{"compound": "NbSr2KO5", "space_group": "Immm", "method": "r²SCAN", "EFG Vzz (K) [×10²¹ V/m²]": 3.14, "electric field gradient asymmetry η at the potassium nucleus": 0.03, "magnitude of CQ(K) [MHz]": 4.57, "position of the highest-frequency peak in the potassium NQR spectrum [MHz]": 2.29, "EFG Vzz (Sr) [×10²¹ V/m²]": 6.09, "electric field gradient asymmetry η at the strontium nucleus": 0.61}
{"compound": "PdGeO4", "space_group": "C2/m", "system": "Ge vacancy", "method": "r2SCAN+rVV10 with HSE06 band edges", "(2-/-) level relative to the valence band maximum [eV]": 2.51, "(2-/-) level's depth below the conduction band minimum [eV]": 0.60, "(3-/2-) level relative to the valence band maximum [eV]": 3.00, "(3-/2-) level's depth below the conduction band minimum [eV]": 0.12}
{"compound": "LiCu6Al", "space_group": "P-6m2", "method": "r²SCAN", "unscreened intraband plasma energy [eV]": 7.06, "minimum principal-axis bare plasma energy ħω_p,min [eV]": 6.68, "lowest plasmon excitation energy [eV]": 12.31, "plasmonic quality factor −ε1/ε2 at 633 nm": 1.8, "absorptance averaged over the solar spectrum in the opaque limit [%]": 22, "visible light transmittance of a 10 nm film [%]": 33}
{"compound": "ordered MgGe0.5Si0.5N2", "space_group": "Pmn21", "system": "silicon monovacancy", "method": "HSE06", "remark": "further charges may be stable", "(4-/3-) level relative to the valence band maximum [eV]": 3.64, "(4-/3-) level's depth below the conduction band minimum [eV]": 0.33}
{"compound": "Sc2Ni2Si3", "space_group": "Cmcm", "method": "r²SCAN", "σ_abs/V for a small spherical nanoparticle in water at λ = 400–700 nm [μm²/μm³]": 14, "σ_abs/V for a small spherical nanoparticle in water at λ = 700–1350 nm [μm²/μm³]": 4.9}
{"compound": "InAlBi2", "space_group": "I-42d", "method": "HSE06", "calculated band-gap energy [eV]": 0.00}
{"compound": "NbNaRb2S4", "space_group": "P-1", "method": "r2SCAN+rVV10", "energy above the convex hull [meV atom⁻¹]": 0.0, "cohesive energy [eV/atom]": 4.16, "ρ [g/cm3]": 2.93}
{"compound": "NbUC2", "space_group": "R-3m", "method": "the RPA on the volume (on r2SCAN's orbitals)", "volume in the random-phase approximation [Å3/atom]": 12.44}
{"compound": "Ba2CN2F2", "space_group": "P-3m1", "method": "r²SCAN", "remark": "elastically unstable", "elastic stiffness C11 [GPa]": 80.5, "elastic stiffness C12 [GPa]": 38.8, "elastic stiffness C13 [GPa]": 41.6, "elastic stiffness C33 [GPa]": 88.3, "elastic stiffness C44 [GPa]": -1.1, "elastic stiffness C14 [GPa]": -0.3}
{"compound": "Mg3TeO6", "space_group": "R-3", "system": "nitrogen-on-oxygen substitution, Wyckoff position 18f (0.03, 0.19, 0.88)", "method": "r2SCAN with HSE06 band edges", "zero-phonon transition energy for hole capture by the q = -1 defect [eV]": 2.75, "lattice reorganization energy λ (h⁺ capture, initial q = -1) [eV]": 1.15, "mean energy of the phonons coupled to hole capture by a centre of charge -1 [meV]": 61, "Huang–Rhys factor S (lower bound, hole capture, q = -1)": 18.8, "classical hole capture barrier (q = -1) [eV]": 0.55, "luminescence peak if a centre of charge -1 captures a hole radiatively [eV]": 1.60}
{"compound": "GeS2", "space_group": "P42/nmc", "system": "uniaxially strained by +1% along [001]", "method": "HSE06+D3", "calculated band-gap energy [eV]": 2.40, "measured": "unstrained GeS2 (phase not stated): band gap 3.4 eV"}
{"compound": "KBiP2S6", "space_group": "P21", "method": "r²SCAN", "self-trapped hole level depth [eV]": 1.52, "EST(h⁺) [eV]": 0.47}
{"compound": "Ga3Ni2Ca2", "space_group": "C2/m", "method": "r²SCAN", "ε1 at 633 nm": -0.52, "dielectric loss factor ε″ at 633 nm wavelength": 15}
{"compound": "GaAgCs2Cl6(110)", "space_group": "Fm-3m", "system": "10.8 Å thick layer", "method": "HSE06", "average nearest-neighbor distance [Å]": 2.628, "film thickness measured between the outermost atomic centers [Å]": 10.62, "minimum nearest-neighbour distance [Å]": 2.237}
{"compound": "ZnPdLa2As2O2", "space_group": "P-4m2", "system": "(110) biaxial strain, ε = +0.8%", "method": "MACE-MPA-0 (machine-learned potential)", "average volume per atom [Å3/atom]": 18.6}
{"compound": "BiRhBaO6", "space_group": "P312", "method": "BEEF-vdW", "maximum spin magnetic moment on a single atom [Bohr magnetons]": 1.001}
{"compound": "Li2CeCl6", "space_group": "P-31c", "method": "r2SCAN+rVV10", "cerium 5d occupation number per atom": 2.0, "cerium 4f occupation number per atom": 1.0, "occupied Ce 4f band centre relative to the VBM [eV]": -0.58, "chlorine 3p occupation number per atom": 5.4, "occupied Cl 3p band centre relative to the VBM [eV]": -1.06}
{"compound": "Ga4V2Ca", "space_group": "I4/mmm", "method": "r²SCAN", "dNN(Ga–Ga) [Å]": 2.62, "dNN(V–V) [Å]": 2.66, "Ca–Ga nearest-neighbor distance [Å]": 2.85}
{"compound": "BeMgSi2P4(101)", "space_group": "I-4", "system": "terminated by P over Be, from the bulk band edges", "method": "r²SCAN", "surface ionization energy [eV]": 6.12}
{"compound": "MgLiH3(11-20)", "space_group": "R-3", "system": "5.0 Å thick layer", "method": "PBEsol", "surface electron affinity χ [eV]": 2.23}
{"compound": "a-Hf0.59Si0.29Y0.12O1.94", "method": "r2SCAN+rVV10", "remark": "a learned potential made the glass; this method failed its lab check; its conductivities tend to be low", "thermal conductivity (Allen-Feldman, 300 K) [W/(m K)]": 0.704, "thermal diffusivity D at T = 300 K [mm²/s]": 0.305}
{"compound": "AgO", "space_group": "P42/mmc", "method": "r²SCAN", "average volume per atom [Å3/atom]": 14.5, "measured": "AgO (C2/c): volume 13.33 Å³/atom (diffraction)"}
{"compound": "CdHg3SeTe3", "space_group": "Amm2", "method": "PBEsol+D3(BJ)", "calculated band-gap energy [eV]": 0.00}
{"compound": "Bi2YCs3", "space_group": "Ibam", "method": "r²SCAN", "formation energy per atom [eV/atom]": -0.73}